Formula  Space group  Case  lab value  Method  Result
LaPt  Cmcm  (111) surface  -  r2SCAN+rVV10  surface energy 1.10 J/m2
AuCu3-type In3Y  #221  +1% isotropic strain within the (001) plane  unstrained In3Y (Pm-3m): volume = 24.33 Å³/atom (diffraction)  DFT-LDA  volume 23.3 Å³/atom